First-principles data

When holes in the valence band of takedaite (Ca₃B₂O₆) is calculated with r2SCAN+SOC, the thermoelectric power at 600 K and a carrier density of 1e+18 cm⁻³ is 740 uV/K, the thermoelectric power at 600 K and a carrier density of 1e+19 cm⁻³ is 542 uV/K, the thermoelectric power at 600 K and a carrier density of 1e+20 cm⁻³ is 344 uV/K and the thermoelectric power at 600 K and a carrier density of 1e+21 cm⁻³ is 154 uV/K. When B19 AuTi (+1.5% isotropic strain within the (001) plane) is calculated with rVV10, the volume per atom is 18 Å³/atom. Experimentally, unstrained AuTi (Pm-3m) has a volume of 17.23 Å³/atom (diffraction). When CeKRbBr₆ (P3̄1c, trigonal) is calculated with r2SCAN+rVV10 shifted to the HSE06 gap, the calculated blueshift of the absorption onset from the bandgap is 0.19 eV, the direct absorption edge (α = 10 μm⁻¹) is 2.86 eV, the α_dir(589 nm) is 0.00 per μm and the limiting efficiency of a 0.5-micrometre-thick solar cell based on the direct absorption spectrum is 6.6 %. We ran r²SCAN on Ru₂CaSrO₈ (P3̄m1, trigonal) and found that its shear modulus μ is 11.4 GPa, its modulus of elasticity is 32.0 GPa, its Poisson's ratio ν is 0.40, its mass per unit volume is 3.59 g/cm3, its B is 55.1 GPa and its Ranganathan–Ostoja-Starzewski anisotropy index is 2.2. We ran r2SCAN+SOC on electrons in weberite-type La3TaO7 (Cmcm) and found that its (S²σ/τ)_max at T = 300 K is 15 ×10¹⁰ W/(m K² s), its (S²σ/τ)_max at T = 600 K is 24 ×10¹⁰ W/(m K² s) and its (S²σ/τ)_max at T = 900 K is 30 ×10¹⁰ W/(m K² s). We ran LDA+U on In₂NiO₄ (Imma, orthorhombic) and found that its calculated E_gap is 0.4 eV. We ran r2SCAN with HSE06 band edges on a CoSi₂ contact on BP (001) (remark: this method failed a lab check: a barrier's change between two contacts on one III–V crystal; this method failed a lab check: a barrier's change between two nitrides or other such compounds on Si or Ge) and found that its electron Schottky barrier is 1.05 eV and its hole Schottky barrier is 0.90 eV. We ran GGA-PBEsol on V4InAlC2 (P-6m2) (at 9 GPa) and found that its calculated E_gap is 0.0 eV. We ran r2SCAN+rVV10 on a-Ti₀.₄₂Bi₀.₃₃Nb₀.₂₅O₁.₉₆ (remark: a learned potential made the glass) and found that its dens. is 5.97 g/cm3. When YPtGe2 (Cmcm) is calculated with r²SCAN, the ratio of absorption cross-section to particle volume for a small sphere suspended in water at wavelengths of 400 to 700 nm is 16 μm²/μm³ and the ratio of absorption cross-section to particle volume for a small sphere suspended in water at wavelengths of 700 to 1350 nm is 6.2 μm²/μm³. When the Al₂TiO₅ (010) (Cmcm)/ZnSe (110) (F4̄3m) interface is calculated with r2SCAN+rVV10 with HSE06 band edges, the valence band offset Ev(Al₂TiO₅) − Ev(ZnSe) is -2.70 eV and the conduction band offset Ec(Al₂TiO₅) − Ec(ZnSe) is -0.320 eV. When ZnHgSeS (R3m, rhombohedral) is calculated with G₀W₀@r2SCAN (with r2SCAN's spin-orbit coupling added), the calculated direct QP gap (G₀W₀+SOC) is 1.23 eV and the calculated energy difference between the lowest direct and fundamental quasiparticle gaps (G₀W₀ including spin–orbit coupling) is 0.00 eV. We ran r²SCAN on Pd₃CoLa₆ (P2₁/c, monoclinic) and found that its average Bader volume per La atom is 27.6 Å^3, its average Bader volume per Co atom is 25.5 Å^3 and its average Bader volume per Pd atom is 34.2 Å^3. We ran r²SCAN on Ca10Pt7Si3 (P63/mcm) and found that its perceptual lightness L* is 80, its CIELAB red-green coordinate a* is -2, its color parameter b* is 18 and its chroma in the CIE L*a*b* colour space is 18. When MnBaS₂ (P4/nmm, tetragonal) is calculated with r2SCAN+rVV10 (remark: has imaginary modes), the largest imaginary phonon frequency is -18 1/cm, the max. phonon frequency is 364 1/cm and the highest LO phonon frequency at Γ is 363 1/cm. We ran HSE06+SOC on n-type conduction in Mg₄TeSe₃ (R3m, rhombohedral) and found that its thermoelectric power at 600 K and a carrier density of 1e+18 cm⁻³ is -383 uV/K, its thermoelectric power at 600 K and a carrier density of 1e+19 cm⁻³ is -195 uV/K and its thermoelectric power at 600 K and a carrier density of 1e+20 cm⁻³ is -62 uV/K. We ran HSE on AgGdO₂ (R3̄m, rhombohedral) and found that its volume per atom is 17 Å³/atom. We ran r²SCAN on Rh₂La₅Ge₅ (C2/m, monoclinic) and found that its perceptual lightness L* is 73, its CIELAB red-green coordinate a* is 0.00, its color parameter b* is -1 and its chroma in the CIE L*a*b* colour space is 1. We ran r2SCAN+SOC on holes in the valence band of Sr₂SeS (P4/mmm, tetragonal) and found that its thermoelectric power at 600 K and a carrier density of 1e+18 cm⁻³ is 615 uV/K, its thermoelectric power at 600 K and a carrier density of 1e+19 cm⁻³ is 418 uV/K, its thermoelectric power at 600 K and a carrier density of 1e+20 cm⁻³ is 230 uV/K and its thermoelectric power at 600 K and a carrier density of 1e+21 cm⁻³ is 99 uV/K. When KAc2TaO6 (C2/m) is calculated with r2SCAN+SOC, the valence-band spin splitting is 0.00 meV, the α (VB spin splitting) is 0.00 eV Å, the conduction-band spin splitting is 0.00 meV and the spin-splitting strength α in the conduction band is 0.00 eV Å. We ran r2SCAN+SOC on holes in rucklidgeite (PbBi2Te4) (R-3m) (remark: The undoped crystal's own electrons and holes change the coefficient by 10 μV/K or more up to 10¹⁹ per cm³ at 300 K, up to 10²⁰ at 600 K and up to 10²⁰ at 900 K, and the second set's often at heavier doping and lower temperature too. Those values hang on the gap, and on giving electrons and holes the same relaxation time. r2SCAN usually makes a gap too narrow. HSE06 gives these bands a gap of 0.11 eV) and found that its (S²σ/τ)_max at T = 300 K is 18 ×10¹⁰ W/(m K² s) and its (S²σ/τ)_max at T = 600 K is 38 ×10¹⁰ W/(m K² s). When zincblende MgSe is calculated with r2SCAN+rVV10 and r2SCAN, the max. longitudinal piezo coefficient e is 0.28 C/m², the maximum longitudinal piezoelectric coefficient d33* is 5.5 pC/N, the maximum shear piezoelectric charge constant is 9.5 pC/N, the hydrostatic charge coefficient dh (absolute value) is 0.0 pC/N, the max. longitudinal piezo voltage constant g is 90.1 mV m/N and the largest squared thickness coupling factor is 1.6 %. When Cu₂PbGeS₄ (I4̄2m, tetragonal) is calculated with r²SCAN, the Pb 6s PDOS per atom integrated over occupied states is 2.0, the occupied Pb 6s band centre relative to the VBM is -7.86 eV, the Pb 6p PDOS per atom integrated over occupied states is 1.5, the Cu 3d PDOS per atom integrated over occupied states is 9.8, the occupied Cu 3d band centre relative to the VBM is -1.84 eV and the Ge 4s PDOS per atom integrated over occupied states is 1.2. We ran r2SCAN+rVV10 on a-Al₀.₃₉B₀.₂₂Ca₀.₂Si₀.₁₉O₁.₄₉₅ (remark: a learned potential made the glass) and found that its Cahill-Pohl lower limit to the thermal conductivity at 300 K is 1.2 W/(m K), its glass-limit thermal conductivity from Cahill's formula for T ≫ ΘD is 1.4 W/(m K), its longitudinal elastic wave speed is 6.26 km s⁻¹ and its transverse sound velocity is 3.48 km s⁻¹. We ran r²SCAN on Pt₂LaSb₂ (P4/nmm, tetragonal) and found that its imaginary part of the dielectric constant due to interband transitions at 3 eV is 11 and its imaginary part of the dielectric constant due to interband transitions at 5 eV is 7.6. We ran r²SCAN on Ru₃SmB₂ (P6/mmm, hexagonal) and found that its dip position in the reflection spectrum is 540 nm and its R at the reflectance dip is 42 %. When Co₈H (R3̄m, rhombohedral) is calculated with r²SCAN, the mass per unit volume is 8.79 g/cm3, the E_coh is 4.43 eV atom⁻¹ and the DOS at the Fermi level is 0.56 per eV per atom. When Sn₈In₃₂CdS₃₁ (P1, triclinic) is calculated with r²SCAN, the formation enthalpy is -0.6 eV atom⁻¹. When Nb₃TiB₄ (Pmm2, orthorhombic) is calculated with r²SCAN, the B–B nearest-neighbor distance is 1.86 Å, the distance between the nearest titanium and boron atoms is 2.39 Å and the distance between the nearest niobium and boron atoms is 2.40 Å. We ran r²SCAN on Ir₃NiSi₂ (Pmc2₁, orthorhombic) and found that its formation enthalpy is -0.5 eV atom⁻¹. We ran r²SCAN on Au₄Cr (I4/m, tetragonal) and found that its square root of the per-axis mean-square displacement (MSD) of Cr at 0 K is 0.046 Å and its square root of the per-axis mean-square displacement (MSD) of Au at 0 K is 0.034 Å. We ran r2SCAN+rVV10 with HSE06 band edges on an Au-on-Sm antisite defect in Bi₄Au₃Sm₃ (I4̄3d, cubic) (at the chemical potential limit most favorable to the defect) (remark: further charges may be stable) and found that its formation energy (charge 0, Fermi level at VBM) is 2.39 eV, its formation energy (charge -1, Fermi level at VBM) is 2.40 eV, its formation energy (charge -2, Fermi level at VBM) is 2.44 eV and its formation energy (charge -3, Fermi level at VBM) is 4.01 eV.